Computed values

crystal, symmetry, theory, r2SCAN gap with the coupling [eV], measured
Bi2Te3 (dibismuth tritelluride), R-3c, r2SCAN+SOC, 0.25, "Bi2Te3 (rhombohedral tetradymite, R-3m): band gap = 0.13 eV (earlier experiments)"